Calculated properties

orthorhombic Bi2MoO6(100)/orthorhombic Bi2TeO6(010) heterojunction, lattice match 2
functional: r2SCAN+rVV10 with HSE06 band edges
valence band offset (film relative to the substrate): 0.314 eV
conduction band offset (film relative to the substrate): 0.394 eV

Sc3Te2Se in C2/m
functional: r2SCAN
C44: 53.8 GPa
C55: 53.0 GPa
C66: 36.7 GPa
C15: -20.0 GPa
C25: 19.8 GPa
C35: 0.3 GPa

Mn5B3 in I4/mcm
functional: PBEsol+DMFT at 600 K with a fixed double counting
DMFT magnetic-ion character of the band-edge states (lesser of the two edge values, 0 if there is no gap or a broad band defines it): 0.00 %
mean persistent Mn moment (DMFT): 1.16 μ_B

half-Heusler ZrPdGe
functional: PBEsol
single-crystal elastic constant C44: 75.16 GPa
ν_VRH: 0.320
polycrystalline longitudinal sound velocity: 5.313 km/s
transverse wave speed cT in a polycrystalline solid: 2.733 km/s
elastic-constant Debye temperature TD: 342.6 K

Ge3As2P in C2/m
functional: r2SCAN
density ρ: 4.54 g cm⁻³
energy relative to competing phases: 5 meV/atom
cohesive energy: 3.50 eV per atom

SrGe/AlN(0001) metal-semiconductor junction
functional: r2SCAN with HSE06 band edges
remark: this method failed its lab check
φBn: 1.41 eV
φBp: 4.20 eV

Hf2Co6B in P4/mmm
functional: r2SCAN
magnetic moment: 0.33 Bohr magnetons per atom

YZnPO in R-3m, (10-14) face
functional: r2SCAN+rVV10
specific surface energy: 0.86 J m-2

epsilon-tantalum(III) nitride in P-62m
functional: r2SCAN
cell volume per atom: 11.4 Å3/atom
experimental value: volume = 11.34 Å³/atom (diffraction)

FeAuAs4 in P2/m
functional: AM05+SOC
DOS near EF (about ±0.2 eV): 0.417 states/eV per atom

BaCd2P2 in P-3m1, -1.5% biaxial strain in the (11-20) plane
functional: WC
calculated direct gap Eg,dir: 0.649 eV
experimental value: unstrained BaCd2P2 (P-3m1): band gap = 1.46 eV (powder, photoluminescence)

Co2MnSe4 in Fd-3m
functional: r2SCAN
shear modulus: 39.5 GPa
Young's modulus: 103 GPa
Poisson's ratio σ: 0.30
density ρ: 6.15 g cm⁻³
bulk modulus: 86.4 GPa
universal anisotropy: 0.18

amorphous Ga0.7La0.3O1.29N0.14 on GaN
functional: r2SCAN
remark: a learned potential made the glass
insulator density: 5.385 g cm⁻³
optical dielectric constant of the insulator: 3.772

Bi4Ru2O11 in P-1, (001) face, half a layer of O termination above O
functional: r2SCAN
specific surface energy: 0.50 J m-2

La4OsRhFe2Si8 in Cm
functional: HSE06
calculated electronic band gap: 0.00 eV

Li3Mg5GeSb3 in R3m
functional: r2SCAN
distance between the nearest magnesium and germanium atoms: 2.71 Å
distance between the nearest lithium and germanium atoms: 2.73 Å
distance between the nearest lithium and antimony atoms: 2.84 Å
distance between the nearest magnesium and antimony atoms: 2.84 Å